First-principles data

double perovskite MnNiO<sub>6</sub>Y<sub>2</sub>; HSE06; maximum absolute local magnetic moment on Mn (atomic-sphere integration) 2.70 Bohr magnetons; maximum absolute local magnetic moment on Ni (atomic-sphere integration) 1.67 Bohr magnetons; vs experiment: ordered moment 3.12 μB (for Mn, 10 K, neutron powder diffraction), ordered moment 1.77 μB (for Ni, 10 K, neutron powder diffraction)
SrSc(BO3)2 (R-3); HSE06; maximum absolute local magnetic moment on O (atomic-sphere integration) 0.12 Bohr magnetons
B<sub>4</sub>Mo<sub>3</sub>O<sub>12</sub>Pm (R32); HSE06 (remark: 4f moments left out); maximum absolute local magnetic moment on Mo (atomic-sphere integration) 1.76 Bohr magnetons
SFMO (C2/m, no. 12); HSE06; maximum absolute local magnetic moment on Fe (atomic-sphere integration) 3.99 Bohr magnetons; maximum absolute local magnetic moment on Mo (atomic-sphere integration) 0.43 Bohr magnetons
BaTi8O16 (I-4); HSE06; maximum absolute local magnetic moment on Ti (atomic-sphere integration) 0.58 Bohr magnetons
Cl<sub>6</sub>CrKMn (P-31c); HSE06; maximum absolute local magnetic moment on Mn (atomic-sphere integration) 4.50 Bohr magnetons; maximum absolute local magnetic moment on Cr (atomic-sphere integration) 2.78 Bohr magnetons
CsPa<sub>3</sub>Rb<sub>2</sub>S<sub>8</sub> (Cm); HSE06; maximum absolute local magnetic moment on Pa (atomic-sphere integration) 0.91 Bohr magnetons
FrPoF6 (R-3m); HSE06; maximum absolute local magnetic moment on F (atomic-sphere integration) 0.14 Bohr magnetons; maximum absolute local magnetic moment on Po (atomic-sphere integration) 0.11 Bohr magnetons
F<sub>6</sub>MnTi (Fm-3m); HSE06; maximum absolute local magnetic moment on Mn (atomic-sphere integration) 4.27 Bohr magnetons
Fe2InO4 (C2/m); HSE06; maximum absolute local magnetic moment on Fe (atomic-sphere integration) 3.90 Bohr magnetons; maximum absolute local magnetic moment on O (atomic-sphere integration) 0.21 Bohr magnetons
Br<sub>6</sub>TaV (P-31m); HSE06; maximum absolute local magnetic moment on V (atomic-sphere integration) 2.41 Bohr magnetons; maximum absolute local magnetic moment on Ta (atomic-sphere integration) 0.47 Bohr magnetons
Br<sub>6</sub>InTiTl<sub>2</sub> (P-1); HSE06; maximum absolute local magnetic moment on Ti (atomic-sphere integration) 0.87 Bohr magnetons
F<sub>4</sub>MgV (Cmmm); HSE06; maximum absolute local magnetic moment on V (atomic-sphere integration) 2.29 Bohr magnetons
Zr3VF15 (R-3c); HSE06; maximum absolute local magnetic moment on V (atomic-sphere integration) 1.57 Bohr magnetons
Ba<sub>2</sub>MnNbO<sub>6</sub> (C2/c); HSE06; maximum absolute local magnetic moment on Mn (atomic-sphere integration) 3.38 Bohr magnetons
CeSeTe (Immm); HSE06; maximum absolute local magnetic moment on Ce (atomic-sphere integration) 0.99 Bohr magnetons